{"formula": "BaAu5", "sg": "P6/mmm", "xc": "r2SCAN+rVV10", "density [g/cm³]": 14.26, "energy above competing phases [meV/atom]": -39, "cohesive energy [eV/atom]": 4.01, "states at Fermi level [per eV per atom]": 0.479}
{"formula": "tetragonal ZnIrMo", "sg": "P4mm", "xc": "r2SCAN", "states at the Fermi level per eV per atom of its element (Mo 4d)": 0.68, "states at the Fermi level per eV per atom of its element (Ir 5d)": 0.29, "states at the Fermi level per eV per atom of its element (Zn 3d)": 0.010}
{"formula": "1L-phosphorene/1L-GaTe", "xc": "HSE06 with r2SCAN's spin-orbit shift", "theoretical lower sheet's gap [eV]": 2.11, "theoretical upper sheet's gap [eV]": 1.55}
{"formula": "trigonal W7Hf2", "sg": "P-3m1", "xc": "HSE06", "remark": "doubtful: it includes the strain energy of another functional's geometry", "energy of formation [eV per atom]": 0.07}
{"formula": "YIr2Si2", "sg": "I4/mmm", "xc": "PBEsol + SOC", "plasma energy [eV]": 4.3, "root mean square Fermi speed [×10⁶ m/s]": 0.52, "coupling weighted logarithmic mean phonon energy [meV]": 20, "coupling weighted root mean square phonon energy [meV]": 29, "lambda times mean square phonon energy [meV²]": 270, "phonon energy below which half of lambda lies [meV]": 17}
{"formula": "orthorhombic CuPt2Ge", "sg": "Fmmm", "xc": "r2SCAN", "interband ε2 (0.5 eV)": 57, "interband ε2 (0.75 eV)": 46, "interband ε2 (1 eV)": 31, "interband ε2 (1.25 eV)": 26, "interband ε2 (1.5 eV)": 20, "interband ε2 (2 eV)": 19}
{"formula": "amorphous Zn39In31Zr30 oxide", "xc": "r2SCAN+rVV10", "remark": "a learned potential made the glass", "mean Born charge (In) [e]": 3.31, "mean Born charge (O) [e]": -2.30, "mean Born charge (Zn) [e]": 2.17, "mean Born charge (Zr) [e]": 4.95}
{"formula": "RbMgCl3", "sg": "P63/mmc", "case": "(10-10) surface, ending in Rb2Cl2 over 2 Cl, from the bulk band edges", "xc": "r2SCAN+rVV10", "surface electron affinity [eV]": 0.78}
{"formula": "orthorhombic Al5Zn2Sr", "sg": "Immm", "xc": "r2SCAN", "reflectance (450 nm) [%]": 72, "reflectance (550 nm) [%]": 68, "reflectance (633 nm) [%]": 64, "reflectance (650 nm) [%]": 63}
{"formula": "orthorhombic VIn2O5", "sg": "Cmcm", "xc": "r2SCAN+U", "volume [Å³ per atom]": 13.2, "measured": "VIn2O5 (Pnma): volume = 11.62 Å³/atom (diffraction)"}
{"formula": "Pnnm In4Se3(010) on F-43m BeTe(100)", "xc": "r2SCAN+rVV10 with HSE06 band edges", "valence offset (film less substrate) [eV]": -0.06, "conduction offset (film less substrate) [eV]": -1.82}
{"formula": "cubic ordered ZnTe0.75Se0.25", "sg": "P-43m", "case": "P_Te", "xc": "a hydrogen-like model (on r2SCAN+rVV10's band mass)", "remark": "a hydrogen-like estimate", "defect's acceptor level, above the valence-band top [eV]": 0.08, "defect's deepest level, from the nearer band edge [eV]": 0.08}
{"formula": "orthorhombic Al5CuRhLa", "sg": "Imm2", "xc": "r2SCAN", "bulk modulus [GPa]": 99}
{"formula": "CuCNS", "sg": "P63mc", "xc": "r2SCAN", "lowest optical phonon at the zone centre (negative if imaginary) [cm⁻¹]": 30.87}
{"formula": "AlB2-type HoB2", "xc": "r2SCAN", "bulk modulus [GPa]": 175}
{"formula": "cubic GaZnAcCa", "sg": "F-43m", "xc": "r2SCAN", "states at Fermi level with spin-orbit coupling [per eV per atom]": 0.34}
{"formula": "cubic SnFe3", "sg": "Pm-3m", "case": "double counting: fixed, bands: pbesol, kelvin: 600", "xc": "PBEsol+DMFT at 600 K with a fixed double counting", "magnetic ions' share of the states at the poorer edge of the gap by DMFT, taken as 0 if there is no gap or a wide band sets it [%]": 0.00, "mean lasting moment of the Fe atoms by DMFT [μB]": 1.96}
{"formula": "tetragonal ZnCa2N2", "sg": "I4/mmm", "case": "hole-type charge carriers", "xc": "HSE06 + SOC", "highest power factor over relaxation time (300 K) [×10¹⁰ W/(m K² s)]": 12, "highest power factor over relaxation time (600 K) [×10¹⁰ W/(m K² s)]": 31, "highest power factor over relaxation time (900 K) [×10¹⁰ W/(m K² s)]": 48}
{"formula": "monoclinic BiAgO2", "sg": "P2_1/m", "xc": "r2SCAN and r2SCAN+rVV10", "static permittivity": 18.4}
{"formula": "TiMn2", "sg": "P63/mmc", "case": "(10-10) surface, ending in Mn over 2 Ti", "xc": "r2SCAN", "moment within spheres of topmost atoms (Mn) [μB]": 3.96, "moment within spheres of topmost atoms (Ti) [μB]": 0.89}
{"formula": "tetragonal AgNi3Sr2As4", "sg": "P-4m2", "xc": "r2SCAN", "absorption of a small sphere in water (400 to 700 nm) [μm²/μm³]": 25, "absorption of a small sphere in water (700 to 1350 nm) [μm²/μm³]": 6.9}
{"formula": "Sb2BiPTe2Se4", "sg": "Cm", "xc": "LDA", "bulk modulus [GPa]": 33}
{"formula": "orthorhombic Na3YC3O9", "sg": "Ama2", "xc": "r2SCAN", "electrons per atom (filled shells, Y 4d)": 1.1, "band centre from the valence band top (filled shells, Y 4d) [eV]": -3.62, "electrons per atom (filled shells, C 2p)": 1.4, "band centre from the valence band top (filled shells, C 2p) [eV]": -5.78, "electrons per atom (filled shells, O 2p)": 4.8, "band centre from the valence band top (filled shells, O 2p) [eV]": -2.95}
{"formula": "AgZrTeO6", "sg": "C2/c", "xc": "HSE06", "sizes of the largest moments within atomic spheres (Ag) [μB]": 0.54}